DFT results

Ga2AlPAs2 (I-4m2) was studied in rSCAN, where its atomic volume equals 22.1 Å3/atom.

Within HSE06 hybrid DFT, CuI (P-3m1) is found to have a calculated direct band gap of 2.95 eV. In the lab, CuI (sphalerite, F-43m) shows a band gap of 3.06 eV (298 K).

Within r2SCAN meta-GGA, Na2CeP2 (P-3m1) (temperature: 600, doping: 21) is found to have a m*_cond (n-type, n = 10²¹ cm⁻³, T = 600 K) of 80.62 m0, a Fermi surface complexity factor at an electron concentration of 10²¹ cm⁻³ and 600 K of 0.1, a maximum n-type power factor along the best axis at 600 K (τ = 10 fs) of 7.1 μW/(cm K²), a hole conductivity effective mass at p = 10²¹ cm⁻³ and 600 K of 2.12 m0, a Fermi surface complexity factor at a hole concentration of 10²¹ cm⁻³ and 600 K of 4.7 and a (S²σ)_max for hole doping along the highest-PF axis (CRTA, τ = 10 fs, T = 600 K) of 83.7 μW/(cm K²).

LiB3O5 (lithium triborate) (P212121) was studied in r2SCAN meta-GGA, where its atomic volume equals 7.4 Å3/atom. Experiment gives LiB3O5 (Pna21) a volume of 8.98 Å³/atom (173 K, diffraction).

Tl2TeO3 (thallium tellurite) (Cm) was studied in r2SCAN meta-GGA, where its atomic volume equals 21.0 Å3/atom. Experimentally, Tl2TeO3 (Pban) has a volume of 20.07 Å³/atom (diffraction).

IrCu (P4/mmm) was studied in GGA-PBE, where its atomic volume equals 13.4 Å3/atom.

HfZr3N4 (P-6m2) was studied in GGA-PBE, where its electronic DOS in a window of about ±0.2 eV centered on the Fermi energy equals 0.281 states/eV per atom.

A sheet of In4S3Te3 (Cm) (1 layer) was studied in PET-OMat-S+D3(BJ) (machine-learned potential), where its cleavage energy Ecl equals 0.36 J/m².

Ra2IF3 (P-3m1) was studied in r2SCAN meta-GGA, where its dω/dP of the highest-frequency Γ-point mode equals 8.80 cm⁻¹ per GPa, its Grüneisen constant of the highest-wavenumber vibration at the Brillouin zone centre equals 1.25, its pressure coefficient of the highest-frequency Raman mode equals 9.79 cm⁻¹ per GPa, its smallest zone-centre mode Grüneisen parameter γi (ω > 50 cm⁻¹) equals -0.10, its bulk modulus under hydrostatic pressure equals 38 GPa and its maximum zone-center phonon frequency without the nonanalytic correction equals 265 1/cm.

cubic cadmium fluoride (under biaxial strain of +0.75% in the (001) plane) was studied in GW (G₀W₀@PBE), where its calculated band gap equals 5.41 eV. Experiment gives unstrained CdF2 (Fm-3m) a band gap of 8.0 eV (approximate).

Within r2SCAN meta-GGA, Mg2Ni3GeO8 (R3m) is found to have a volumetric mass density of 5.05 g/cm³, a ΔE vs. competing phases of 83 meV atom⁻¹, a cohesive energy per atom of 4.91 eV atom⁻¹ and a total density of states (TDOS) at EF of 0.24 per eV per atom.

NaCaCu2Sb4 (P4mm) (wavelength: 633, thickness: 10) was studied in PBEsol, from the optical spectrum, where its plasma frequency of the conduction electrons equals 4.85 eV.

Within G₀W₀@HSE06, CdVF4 (I41md) (start: HSE06) is found to have an Eg (G0W0/HSE06) of 3.43 eV, a minimum spin-conserving direct band gap (HSE06+G0W0) of 3.43 eV, a spin splitting of the conduction band edge (HSE06+G0W0) of 0.13 eV and an energy separation between spin-up and spin-down valence band maxima from one-shot GW on HSE06 of 5.31 eV.

BeInN (P4/nmm) was studied in r²SCAN+rVV10, where its volumetric mass density equals 5.78 g/cm³, its cohesive energy per atom equals 4.29 eV atom⁻¹ and its total density of states (TDOS) at EF equals 0.299 per eV per atom.

Within r²SCAN+U+rVV10, K3Fe8F24 (Pm-3m) is found to have a volumetric mass density of 3.41 g/cm³, a ΔE vs. competing phases of 24 meV atom⁻¹ and a total density of states (TDOS) at EF of 0.49 per eV per atom.

Within r2SCAN meta-GGA, GdMgIn (P-62m) is found to have a modulus of rigidity (G) of 41 GPa and a Young's modulus of elasticity of 99 GPa.

Si8SbAs (R3m) was studied in r²SCAN+rVV10, where its magnetization M equals 0.00 Bohr magnetons per atom.

Within r²SCAN+rVV10, NbHTe2 (R3m) is found to have an average in-plane me* of 0.50 m0.

Cd2GeO4 (Fd-3m) was studied in r²SCAN+U, where its magnetization M equals 0.00 Bohr magnetons per atom.

delta-titanium hydride was studied in r2SCAN meta-GGA, where its electronic DOS in a window of about ±0.2 eV centered on the Fermi energy equals 0.552 states/eV per atom, its Fermi velocity averaged over the Fermi surface equals 1.981 10⁵ m/s, its ħω_p (directional average) equals 2.951 eV and its ⟨ρλ⟩ (orientational average) equals 10.85 10⁻¹⁶ Ω m².

Within r2SCAN meta-GGA, SrCuGe3 (I4mm) is found to have an E_f of -0.34 eV atom⁻¹.

Within WC, Li2PdAl (F-43m) is found to have a calculated band gap of 0.00 eV.

Within r²SCAN+U+rVV10, Sr2CoO2Br2 (I4/mmm) is found to have a site magnetic moment (max.) of 2.48 Bohr magnetons, a μ_0M_s of 0.00 T and an energetic preference for ferromagnetism over the lowest-lying alternative ordering of -96 meV per magnetic atom.

Tl3PS4 (thallium tetrathiophosphate) (Cmcm) (non-spin-polarized) was studied in r²SCAN+rVV10, where its volumetric mass density equals 6.14 g/cm³ and its cohesive energy per atom equals 3.36 eV atom⁻¹. Experiment gives Tl3PS4 (K3PS4 type, Pnma) a density of 6.04 g/cm³ (X-ray density, X-ray diffraction).